1. monoclinic Cd2BeTe3 in Cc: r²SCAN+rVV10 D_calc 5.71 g/cm3, E_compound − E_competing phases 20 meV atom⁻¹, crystal binding energy relative to isolated atoms 2.82 eV per atom
2. edgarite (Nb3FeS6) in P6322, neutral H interstitial, 40-atom cell: DFT (PBEsol) mean density of states in a window of roughly ±0.4 eV centred on EF 0.389 states/eV per atom, spin polarization around the Fermi energy 2.00 %, net spin magnetisation per cell 2.162 μB, maximum local spin moment 0.508 μB
3. monoclinic Rb2Li2P2S6 in C2/m: r²SCAN+rVV10 P–S nearest-neighbor distance 2.03 angstrom, Li–S nearest-neighbor distance 2.42 angstrom, Rb–S nearest-neighbor distance 3.35 angstrom
4. orthorhombic SrCaCuO3 in Imm2: r²SCAN and HSE06 (remark: signs depend on the cell's orientation) d15 coefficient -5.1 pC/N, d24 coefficient 4.3 pC/N, d31 coefficient 1.3 pC/N, d32 coefficient -0.6 pC/N, d33 coefficient -1.3 pC/N
5. CoMn4O8 in R-3m: HSE06 hybrid DFT largest absolute integrated magnetization in any Mn atomic sphere 4.30 μB, largest absolute integrated magnetization in any Co atomic sphere 2.59 μB
6. orthorhombic La3Si2O in Cmmm, (1 1 1)-oriented surface: r²SCAN+rVV10 WF 2.78 eV
7. orthorhombic Pd3BiSe in Imma: r2SCAN meta-GGA bare intraband plasma frequency ħω_p 4.19 eV, unscreened plasma energy (minimum over polarisation directions) 3.60 eV, lowest plasmon energy 14.10 eV, plasmonic quality factor −ε1/ε2 at 633 nm 0.39, solar absorptance at zero transmittance 38 %, light transmittance τv of a 10 nm layer 30 %
8. Ca3In2P4 in Pnnm, at 300 K: r2SCAN meta-GGA median heat-carrier MFP 34 nm, median heat-carrier speed 2.8 km s⁻¹, median lifetime of the phonons responsible for heat conduction 9.9 ps
9. rhombohedral Sc2AsTe in R3m: r2SCAN meta-GGA Vzz at the As nucleus 0.86 ×10²¹ V/m², arsenic electric field gradient (EFG) asymmetry parameter 0.00, magnitude of the As quadrupole coupling constant 6.49 MHz, maximum arsenic nuclear quadrupole resonance (NQR) frequency 3.25 MHz, Vzz at the Te nucleus 4.55 ×10²¹ V/m², tellurium electric field gradient (EFG) asymmetry parameter 0.00
10. cubic CrIr3 in Pm-3m, (3 1 1)-oriented surface, 6.8 Å film: r2SCAN meta-GGA surface energy per unit area 3.18 J/m²
11. tetragonal ScCuAg2 in P4mm: DFT (PBEsol) mean density of states in a window of roughly ±0.2 eV centred on EF 0.447 states/eV per atom, Fermi-surface average of vF 5.436 10⁵ m/s, shear modulus (VRH average) 35.99 GPa, Hill-averaged Young's modulus 97.28 GPa, single-crystal elastic constant C11 126.4 GPa, single-crystal elastic constant C12 104.7 GPa
12. trigonal Ca2Pd4GeSi in P-3m1: r2SCAN meta-GGA volume-normalized absorption cross section of a small nanosphere in water (400–700 nm) 35 μm²/μm³, volume-normalized absorption cross section of a small nanosphere in water (700–1350 nm) 4.5 μm²/μm³
13. tetragonal B5N4P in I-4, +0.8% uniaxial strain along [001]: PET-OMat-S (machine-learned potential) atomic volume 7.1 Å3/atom
14. orthorhombic SrInAl in Ima2: r2SCAN meta-GGA Sr 4d PDOS at EF (states/eV/Sr atom) 0.20, In 5s PDOS at EF (states/eV/In atom) 0.031, In 5p PDOS at EF (states/eV/In atom) 0.15, Al 3p PDOS at EF (states/eV/Al atom) 0.18
15. monoclinic CaThBr6 in C2/m: HSE06 hybrid DFT computed band gap Eg 4.81 eV
16. tetragonal Sc4BiSb3 in I4/mmm: r²SCAN+rVV10 Sc 3d electron count per atom (filled states) 1.8, occupied Sc 3d band center relative to the Fermi level -2.19 eV, Bi 6s electron count per atom (filled states) 1.7, occupied Bi 6s band center relative to the Fermi level -11.10 eV, Bi 6p electron count per atom (filled states) 4.0, occupied Bi 6p band center relative to the Fermi level -2.47 eV
17. cubic CoRhAl in F-43m, on the lattice of CoCuAl: DFT (PBEsol) magnetic moment 0.62 μB per atom
18. rhombohedral ordered Rb0.8K0.2H in R-3m: SevenNet-0 (machine-learned potential) (remark: without LO-TO splitting) top zone-centre optical mode 580 cm^-1
19. triclinic C10H11ClCuN4O in P-1: r²SCAN+rVV10 mean atoms-in-molecules (AIM) charge on Cu 1.10 e, mean atoms-in-molecules (AIM) charge on C 0.24 e, mean atoms-in-molecules (AIM) charge on O -0.75 e, mean atoms-in-molecules (AIM) charge on N -0.89 e, mean atoms-in-molecules (AIM) charge on H 0.13 e, mean atoms-in-molecules (AIM) charge on Cl -0.66 e
20. BaAuF6 in C2/m: r²SCAN+rVV10 D_calc 6.26 g/cm3, E_compound − E_competing phases 25 meV atom⁻¹, crystal binding energy relative to isolated atoms 3.76 eV per atom
21. Pm-3m BaSnO3(100) covered by Pnma PtSi(100): r²SCAN+rVV10 shortest nearest-neighbor distance across the interface 1.65 angstrom, interface dipole potential step ΔV 0.807 eV
22. TaNi4Zn3 in P4/mmm: r2SCAN meta-GGA optical reflectivity R at 450 nm 47 %, optical reflectivity R at 550 nm 57 %, optical reflectivity R at 633 nm 61 %, optical reflectivity R at 650 nm 62 %
23. rocksalt YTe: r²SCAN+rVV10 computed band gap Eg 0.00 eV; vs experimental value: band gap 0 eV (a metal, no gap)
24. monoclinic AgZnInTe3 in Cm, N incorporated on the Te sublattice (N_Te), site 2a at 0.17 0 0.94, in the growth that favours it most: r²SCAN+rVV10 with HSE06 band edges ΔEf(q = 0) with the Fermi energy at the VBM 3.10 eV, ΔEf(q = -1) with the Fermi energy at the VBM 3.13 eV
25. tetragonal Ba2Pt4AuSn3 in P-4m2: r2SCAN meta-GGA Vzz at the Ba nucleus -1.08 ×10²¹ V/m², magnitude of the Ba quadrupole coupling constant 6.17 MHz, maximum barium nuclear quadrupole resonance (NQR) frequency 3.09 MHz
26. monoclinic Cs6H4IBr in C2/m: r2SCAN meta-GGA wavenumber of the lowest-lying optical phonon at the Brillouin zone centre (negative if imaginary) 25.13 cm^-1, average ε∞ 2.755, static refractive index n(0) averaged over directions 1.660
27. monoclinic Sc3Au2Ga4 in C2/m, Si incorporated on the Ga sublattice (Si_Ga) (next to 1 Au and 2 Ga), 1 in 16: DFT-LDA (remark: doubtful: it includes the strain energy of another functional's geometry) energy of substitution 0.03 eV
28. cubic Rb2PdF6 in Fm-3m, interstitial H atom (H_i): DD-RSH-CAM (0/+1) donor level above the valence band 4.89 eV, donor ionization energy (0/+1) 4.29 eV, acceptor ionization energy (-1/0) 6.27 eV, (-1/0) acceptor level below the conduction band 2.91 eV
29. B1 RbF, on the r2SCAN structure: CAM-B3LYP computed band gap Eg 10.73 eV; vs experimental value: band gap 10.35 eV (NaCl structure)
30. tetragonal Ca3ZnON2 in P4/mmm: r²SCAN + spin-orbit coupling (remark: The undoped crystal's own electrons and holes change the coefficient by 10 μV/K or more up to 10¹⁹ per cm³ at 900 K, and the second set's often at heavier doping and lower temperature too. Those values hang on the gap, and on giving electrons and holes the same relaxation time. r2SCAN usually makes a gap too narrow. HSE06 gives these bands a gap of 1.47 eV) conductivity-to-relaxation-time ratio (undoped, a direction, 600 K) 0.0044 ×10¹⁸ per Ω m s, conductivity-to-relaxation-time ratio (undoped, a direction, 900 K) 0.12 ×10¹⁸ per Ω m s, undoped electrical conductivity over relaxation time along the c axis at 600 K 0.00070 ×10¹⁸ per Ω m s, undoped electrical conductivity over relaxation time along the c axis at 900 K 0.014 ×10¹⁸ per Ω m s
31. orthorhombic NaBaP3O9 in P2_12_12_1: B3LYP atomic volume 14.8 Å3/atom; vs experimental value: volume 14.02 Å³/atom (diffraction)
32. L12 PtNi3: r2SCAN meta-GGA mean density of states in a window of roughly ±0.4 eV centred on EF 1.139 states/eV per atom, spin polarization around the Fermi energy -72.28 %, maximum local spin moment 0.880 μB